Benchmark for Co2B (I4/mcm)

Heat capacity at 300 K
- calculated, r2SCAN, quasi-harmonic to first order, at constant pressure, with the electrons' part, if any: 63.6 J/(K mol Co2B)
- calculated, r2SCAN meta-GGA: 63.6 J/(K mol Co2B)
- experiment: 58.98 J/(mol K) (heat capacity, 298 K)

Volume
- calculated, revPBE+D3: 8.36 Å³/atom
- calculated, DFT-LDA: 8.126 Å³/atom
- calculated, B3LYP: 8.95 Å³/atom
- calculated, r2SCAN0: 9.29 Å³/atom
- calculated, rVV10: 8.79 Å³/atom
- calculated, r2SCAN meta-GGA: 8.597 Å³/atom
- calculated, DFT (PBEsol): 8.377 Å³/atom
- calculated, r2SCAN+rVV10: 8.54 Å³/atom
- calculated, r2SCAN+D3: 8.49 Å³/atom
- calculated, r2SCANh: 8.59 Å³/atom
- calculated, PBE0: 8.65 Å³/atom
- calculated, MACE-MPA-0 (a learned potential that was trained on PBE), at its own relaxed structure and not DFT's: 8.63 Å³/atom
- calculated, PET-OMat (a learned potential that was trained on PBE), at its own relaxed structure and not DFT's: 8.66 Å³/atom
- calculated, DFT (PBE): 8.7 Å³/atom
- experiment: 8.85 Å³/atom (diffraction)

Net moment
- calculated, r2SCAN meta-GGA: 0.89 μB/atom
- calculated, HSE06 hybrid DFT: 0.978 μB/atom
- calculated, DFT (PBEsol): 0.596 μB/atom
- calculated, revTPSS: 0.733 μB/atom
- calculated, B3LYP: 0.96 μB/atom
- calculated, MS1: 0.851 μB/atom
- calculated, MS-PBEl: 0.846 μB/atom
- calculated, vdW-DF: 0.632 μB/atom
- calculated, DFT (PBE): 0.69 μB/atom
- calculated, LAK: 0.98 μB/atom
- calculated, AM05: 0.593 μB/atom
- calculated, DFT-LDA: 0.519 μB/atom
- calculated, PBE0: 0.967 μB/atom
- calculated, AM05+SOC: 0.638 μB/atom
- experiment: 0.507 μB (saturation moment per atom, printed per 3d atom)